DFT results

Compound; Symmetry; Case; experiment; Theory; Remark; Result
tetragonal SrPt2Zn4; P42/mnm, No. 136; (001) face, 10.3 Å thin film; -; optB88-vdW; doubtful; workfunction 3.43 eV
hexagonal Zn4OF6; P63mc, No. 186; -; -; r2SCAN meta-GGA; -; bulk elastic modulus 132 GPa
monoclinic RbCdInI4Br2; C2, No. 5; -; -; HSE06 hybrid DFT; -; calculated smallest direct gap 3.055 eV
orthorhombic Sr3TeS2; Immm, No. 71; hydrogen interstitial (H_i); -; r2SCAN+rVV10 with HSE06 band edges; -; "(+1/-1) charge transition level above the VBM 1.39 eV; (+1/-1) charge transition level below the CBM 1.26 eV"
rhombohedral Y2MgHfO6; R3, No. 146; -; -; HSE06 hybrid DFT; -; calculated bandgap 6.37 eV
tetragonal Sr5Ge3; I4/mcm, No. 140; p-type carriers; -; r2SCAN with spin–orbit coupling; The undoped crystal's own electrons and holes change the coefficient by 10 μV/K or more up to 10²¹ per cm³ at 300 K, up to 10²¹ at 600 K and up to 10²¹ at 900 K, and the second set's often at heavier doping and lower temperature too. Those values, of which some even have their sign reversed, hang on the overlap, and on giving electrons and holes the same relaxation time. r2SCAN can close a real gap. HSE06 gives these bands no gap; "Seebeck coefficient (1e+18 cm⁻³ doping, 300 K) 17 μV/K; Seebeck coefficient (1e+19 cm⁻³ doping, 300 K) 17 μV/K; Seebeck coefficient (1e+20 cm⁻³ doping, 300 K) 19 μV/K; Seebeck coefficient (1e+21 cm⁻³ doping, 300 K) 13 μV/K"
CuPN2; I-42d; -; -; GGA-PBEsol; doubtful: two programs disagree under PBEsol; formation energy from the elements -0.32 eV per atom
CuSeO4·5H2O; P-1; (011) surface, ending in O (out of OH2) over 2 H (out of OH2) and H, from the bulk band edges; -; HSE06 hybrid DFT; -; conduction band minimum below the vacuum level 3.62 eV
orthorhombic Fr2CoSiO4; Cmc21, No. 36; -; -; r2SCAN+U; -; "n-type DOS effective mass 0.39 m_0; effective density of states at the conduction band edge at 300 K 6e+18 cm⁻³; CB1–CB2 separation within the CBM spin channel 0.45 eV; valence-band hole effective mass 9.7 m_0; hole DOS mass mdh 8.1 m_0; effective valence band density of states (300 K) 5.8e+20 cm⁻³"
orthorhombic Y2Sn5; Pmmn, No. 59; -; -; r2SCAN meta-GGA; -; "vibrational Helmholtz free energy at 50 K 20 meV per atom; vibrational Helmholtz free energy at 100 K 13 meV per atom; vibrational Helmholtz free energy at 200 K -14 meV per atom; vibrational Helmholtz free energy at 298 K -53 meV per atom; vibrational Helmholtz free energy at 600 K -216 meV per atom; vibrational Helmholtz free energy at 1000 K -493 meV per atom"
MgMoN2; P63/mmc; Mo 3d5/2 core level; -; HSE06 hybrid DFT; -; EB measured from E_VBM 228.75 eV
monoclinic Ba4Mg(CN2)4F2; P21/c, No. 14; -; -; r2SCAN meta-GGA; -; "vibrational Helmholtz free energy at 50 K 86 meV per atom; vibrational Helmholtz free energy at 100 K 84 meV per atom; vibrational Helmholtz free energy at 200 K 71 meV per atom; vibrational Helmholtz free energy at 298 K 51 meV per atom; vibrational Helmholtz free energy at 600 K -46 meV per atom; vibrational Helmholtz free energy at 1000 K -227 meV per atom"
triclinic (BF3)(SOF2)(CF4)2; P1, No. 1; -; -; r2SCAN+D4; -; formation energy from the elements -2.14 eV per atom
cubic RaSnO3; Pm-3m, No. 221; -; -; r2SCAN meta-GGA; -; CBM effective mass 0.16 m_0
monoclinic CsKGe2H6; Pm, No. 6; -; -; GGA-PBEsol; -; ε(0) 8.0
orthorhombic Sr2PdO3; Pmma, No. 51; spin-restricted; Sr2PdO3 (Immm): density = 6.06 g/cm³ (X-ray density, X-ray powder diffraction); r2SCAN meta-GGA; -; "volumetric mass density 6.05 g/cm^3; atomisation energy per atom 4.99 eV per atom"
Ag2NiAu; P4/mmm; at 4.5 GPa; -; HSE06 hybrid DFT; doubtful: the average over energy may be far from the value at the Fermi level itself, and can even change the other way; density of states N(E) averaged over approximately EF ± 0.2 eV 0.324 states/eV per atom
monoclinic La2Ni4CuB4; C2/m, No. 12; -; -; r2SCAN meta-GGA; -; "electric field gradient Vzz at La -7.02 ×10²¹ V/m²; EFG asymmetry (La) 0.28; modulus of the lanthanum nuclear quadrupole coupling e²Qq/h 35.0 MHz; highest nuclear quadrupole resonance frequency of lanthanum 7.43 MHz; electric field gradient Vzz at Ni -2.81 ×10²¹ V/m²; EFG asymmetry (Ni) 0.09"
tetragonal TbMn2Si2; I4/mmm, No. 139; -; -; r2SCAN meta-GGA; -; "Tb 5d partial density of states at the Fermi level per eV per Tb atom 0.51; Mn 3d partial density of states at the Fermi level per eV per Mn atom 0.96; Si 3p partial density of states at the Fermi level per eV per Si atom 0.17"
tetragonal NbPS6; I41/acd, No. 142; -; -; r2SCAN+rVV10; -; formation energy from the elements -0.61 eV per atom
olivine-type Mg2SiSe4; -; -; -; r2SCAN+rVV10; -; "volumetric mass density 4.03 g/cm^3; decomposition energy (negative if stable) -26 meV per atom; atomisation energy per atom 3.84 eV per atom"
monoclinic Na2BeO2; P21/c, No. 14; -; -; r2SCAN meta-GGA; -; net magnetization 0.00 Bohr magnetons per atom
orthorhombic BaGd2ZnO5; Pnma, No. 62; -; a = 7.157, b = 12.494, c = 5.774 Å (orthorhombic green phase (BaY2CuO5 type), (Pbnm setting, x-ray powder Rietveld refinement, on the paper's own axes); revPBE; -; "length of lattice vector a 12.639 Å; b 5.846 Å; c 7.285 Å"
ErBi on top of β-Ga2O3(001); -; -; -; r2SCAN with HSE06 band edges; "this method failed its lab check; 4f levels left out"; "barrier height ΦBn -0.32 eV; barrier height ΦBp 4.51 eV"
BaSrNiWO6; F-43m; -; -; r2SCAN+U; -; frequency of the lowest-lying optic mode at the zone centre 5 cm^-1
triclinic Mg4ZrN4; P-1, No. 2; -; -; r2SCAN meta-GGA; -; "shear modulus μ 57 GPa; E-modulus 146 GPa"
rhombohedral HfZrAsP; R3m, No. 160; (11-20) face, 7.3 Å thin film; -; r2SCAN+rVV10; -; workfunction 4.01 eV
monoclinic RbAu2F7; C2/c, No. 15; -; -; HSE06 hybrid DFT; -; calculated bandgap 3.94 eV
LiYGa4; P-6m2; holes; -; HSE06 with spin–orbit coupling; -; "Seebeck coefficient (1e+18 cm⁻³ doping, 600 K) -25 μV/K; Seebeck coefficient (1e+19 cm⁻³ doping, 600 K) -25 μV/K; Seebeck coefficient (1e+20 cm⁻³ doping, 600 K) -20 μV/K; Seebeck coefficient (1e+21 cm⁻³ doping, 600 K) 30 μV/K"
hexagonal GaP; -; absolute temperature 300 K; GaP (F-43m): thermal conductivity = 77 W/(m K) (300 K, n-type), thermal conductivity = 0.8 W/(cm K); r2SCAN meta-GGA; -; "a-axis phonon thermal conductivity κph 110 W/m-K; b-axis lattice thermal conductivity 110 W/m-K; lattice thermal conductivity along the c axis 100 W/m-K"
orthorhombic Sc6Co2Bi; Immm, No. 71; -; -; r2SCAN meta-GGA; -; largest magnetic moment from the spin density integrated over an atomic sphere 0.60 μ_B
tetragonal K4AsBr; I41/amd, No. 141; -; -; r2SCAN+rVV10; -; "modulus of the arsenic nuclear quadrupole coupling e²Qq/h 14.8 MHz; highest nuclear quadrupole resonance frequency of arsenic 7.39 MHz; electric field gradient Vzz at Br 0.50 ×10²¹ V/m²; EFG asymmetry (Br) 0.00; modulus of the bromine nuclear quadrupole coupling e²Qq/h 3.73 MHz; highest nuclear quadrupole resonance frequency of bromine 1.86 MHz"